Computed values

Task: estimate the HSE06@PBE result for B2AsSb [P-4m2] (+3.6% biaxial (001) strain at constant perpendicular cell length).
Answer: computed smallest direct gap 1.171 eV

Task: estimate the PBEsol+DMFT at 600 K result for Ni3O4 [Cmmm] (double counting: following, kelvin: 600).
Answer: magnetic ions' share of the states at the poorer edge of the gap by DMFT, taken as 0 if there is no gap or a wide band sets it 1 %

Task: estimate the PBEsol result for GaAlP2 [P-4m2] ((110)-plane biaxial strain: +1.2%).
Answer: lattice constant a 3.858 Å, lattice constant c 5.512 Å, density 3.213 g/cm³, mean distance to the nearest neighbour 2.370 Å, shortest distance from P to its first shell of neighbours 2.370 Å and longest distance from P to its first shell of neighbours 2.371 Å

Q: What does r2SCAN give for NbTi2C3 [P-3m1]?
A: The volume is 11 Å³ per atom.

Q: What does PW91 give for LiBC [P63/mmc] (at 3 GPa)?
A: The computed band gap is 0.9 eV.

Q: What does PBE give for FeGaAl11 [Cm]?
A: The density is 3.37 g/cm³, the energy above competing phases is 21 meV/atom, the cohesive energy is 3.57 eV/atom and the states at Fermi level is 0.32 per eV per atom.

Task: estimate the PBEsol result for CdHgTe2 [P3m1].
Answer: lowest optical phonon at the zone centre (negative if imaginary) 22.14 cm⁻¹

Q: What does PBEsol, for the best-conducting or the mean polarisation give for PdPb [P63/mmc] (wavelength: 633, thickness: 10)?
A: The energy of the lowest plasmon for the best-conducting or the mean polarisation is 8.41 eV.

Task: estimate the r2SCAN+rVV10 result for Zr2RhIrBi2 [I-42d].
Answer: formation energy -0.8 eV per atom

Q: What does HSE06+D3 give for UTeO6 [R-3]?
A: The computed least direct gap is 3.57 eV, the density is 6.93 g/cm³ and the energy above competing phases is 34 meV/atom.

Task: estimate the HSE06 result for Tc4O11F6 [P-1].
Answer: computed band gap 3.1 eV

Q: What does r2SCAN give for Na3BeF5 [P4/nmm]?
A: The net magnetic moment is 0.0 μB per atom.

Task: estimate the r2SCAN result for NaReO(PO4) [C2/c].
Answer: largest atomic moment 1.12 μB, magnetisation 0.00 T and lead of parallel spins over the best other order -290.2 meV per magnetic atom

Q: What does r2SCAN+rVV10 give for Sr3Pb [I-42m]?
A: The density is 4.53 g/cm³ and the cohesive energy is 2.69 eV/atom.

Q: What does PBE give for delafossite PdCoO2 (11-20) [R-3m] (4.3 Å thick film)?
A: The work function is 4.7 eV.
Measurements on PdCoO2 (R-3m) find a work function of 7.8 eV (single crystal, (0001) face, scanning tunnelling microscopy).

Task: estimate the r2SCAN result for C15 LuCo2.
Answer: largest atomic moment 1.50 μB, magnetisation 0.58 T, size of the spin polarisation at Fermi level 69 % and lead of parallel spins over the best other order 63 meV per magnetic atom

Q: What does r2SCAN+rVV10 give for lithium metasilicate [Ama2]?
A: The formation energy is -2.6 eV per atom.
In experiments on Li2SiO3 (Cmc21), the formation enthalpy is -1648.1 kJ/mol (298 K).

Task: estimate the PBE+D3(BJ) result for an isolated sheet of Sb2SeTe2 [R3m] (number of layers: 1).
Answer: cleavage energy 0.5 J/m²

Task: estimate the r2SCAN result for KNi3CrO8 [Cm].
Answer: volume 10 Å³ per atom

Task: estimate the r2SCAN result for SrNb2V2O11 [Cm].
Answer: net magnetic moment 0.0 μB per atom

Q: What does r2SCAN give for cubic SrTcO3?
A: The formation energy is -2.4 eV per atom.

Q: What does r2SCANh give for Ag5Cu3S4 [C2/m]?
A: The computed least direct gap is 1.82 eV, the density is 5.98 g/cm³ and the energy above competing phases is 2 meV/atom.

Q: What does r2SCAN give for YFe2H [C2/m]?
A: The volume is 13 Å³ per atom.

Task: estimate the HSE06 result for Rb2AgAuCl6 [C2/m].
Answer: computed band gap 0.8 eV

Task: estimate the r2SCAN+rVV10 result for CsLiHgS2 [I-4m2].
Answer: formation energy -1.1 eV per atom

Q: What does r2SCAN+rVV10 give for ThAlB [P63/mmc]?
A: The density is 8.22 g/cm³, the energy above competing phases is 113 meV/atom, the cohesive energy is 5.87 eV/atom and the states at Fermi level is 0.17 per eV per atom.

Task: estimate the r2SCAN, by a search for non-collinear orders result for NaCo2InS4 [P-3m1].
Answer: net moment with spins free to turn 0.00 μB per formula unit

Q: What does rigid-ion Morse (force field) give for rutile germania ((001)-plane biaxial strain: +1.5%)?
A: The energy relative to the unstrained cell is 6.230 meV/atom and the mean in-plane stress, positive in tension is 6.813 GPa.

Task: estimate the PBEsol result for cubic boron arsenide ((110)-plane biaxial strain: +2.4%).
Answer: longitudinal speed of sound in a polycrystal 7.450 km/s, transverse speed of sound in a polycrystal 4.892 km/s and elastic Debye temperature 658.3 K
Measurements on unstrained BAs (zincblende, F-43m) find a Debye temperature of 800 K.

Q: What does HSE06+D3 give for Hg2P2Se6 [R-3]?
A: The net magnetic moment is 0.0 μB per atom.

Task: estimate the PBE+D3(BJ) result for an isolated sheet of 4H(b)-tantalum diselenide (2-layer) (remark: doubtful).
Answer: cleavage energy 0.7 J/m²

Task: estimate the r2SCAN result for LiPdZn2 [Fm-3m] (at 5 GPa).
Answer: elastic constant C44 79.43 GPa and Poisson's ratio (Hill average) 0.384